Simulation summary

At the HSE06 level, SrGeBr6 (No. 166) (remark: doubtful: it relaxed to a cell whose proportions differ from the given one's by over 8%) shows a formation energy of -1.19 eV per atom.
According to r²SCAN, matlockite-type strontium fluoride chloride (No. 129) has a volume of 19.8 Å³ per atom. Experiment gives it a volume of 19.74 Å³/atom (diffraction).
According to N12-SX, boron nitride (No. 42) ([100], [010] shear strain component = +3%) (remark: doubtful: the k-points may have missed a band edge, or a crossing of bands) has a computed smallest direct gap of 5.993 eV. Experimentally, BN (hexagonal (layered), P63/mmc) has a smallest direct gap of 6.42 eV (film, 300 K, photocurrent excitation spectroscopy).
According to r2SCAN+rVV10, K2P2S6 (No. 71) has a net magnetic moment of 0.00 μB per atom.
At the r²SCAN level, In6Cu3Co (No. 156) shows a formation energy of 0.00 eV per atom.
At the PBE0 level, the silicon-silicon pair (Si(Al)–Si(Al)) in aluminum nitride shows a binding energy (positive if they attract) (Si_Al(+1) + Si_Al(+1) → Si_Al–Si_Al(+2)) of -0.63 eV and a binding energy (positive if they attract) (Si_Al(-1) + Si_Al(+1) → Si_Al–Si_Al(0)) of 0.81 eV.
According to r²SCAN, Ti4Mn6AlGe (I4mm) has a bulk modulus of 79 GPa.
According to HISS+SOC, Sn4AgPd (No. 123) has a density of states within about 0.2 eV of the Fermi level of 0.378 states/eV per atom.
According to HSE06, Fe2TlRbI8 (No. 12) has a sizes of the largest moments within atomic spheres (Fe) of 3.88 μB and a sizes of the largest moments within atomic spheres (I) of 0.13 μB.
At the r²SCAN level, IrOsTi3 (No. 123) (ISPIN = 1) shows a volume of 15.0 Å³ per atom.
According to r2SCAN+rVV10 with HSE06 band edges, the tetragonal FeGa3 (111)/hexagonal BN (0001) heterojunction has a valence offset (film less substrate) of 2.29 eV and a conduction offset (film less substrate) of -2.30 eV.
According to PET-OMAD-S (machine-learned potential), MgPb3Sn2S6 (P3m1) has a lowest optical phonon at the zone centre (negative if imaginary) of 30.46 cm⁻¹.
At the r2SCAN+rVV10 level, the (001) surface of Ba2GeTe2Se2 (P21/m) (ending in Ba over Te) shows an outer atoms move out from slab middle (Ba) of -0.38 Å.
At the r2SCAN+rVV10 level, AgLi3Ge (No. 160) shows a shear modulus of 24 GPa and a Young's modulus of 62 GPa.
According to r²SCAN, ordered Hf0.25Ti0.75 (No. 194) has a shear modulus of 53 GPa and a Young's modulus of 137 GPa.
At the HSE06 + SOC level, mobile holes (h⁺) in Ca2PN3 (No. 64) shows a Seebeck coefficient at 900 K (doping 1e+18 per cm³) of 699 μV/K, a Seebeck coefficient at 900 K (doping 1e+19 per cm³) of 501 μV/K, a Seebeck coefficient at 900 K (doping 1e+20 per cm³) of 304 μV/K and a Seebeck coefficient at 900 K (doping 1e+21 per cm³) of 120 μV/K.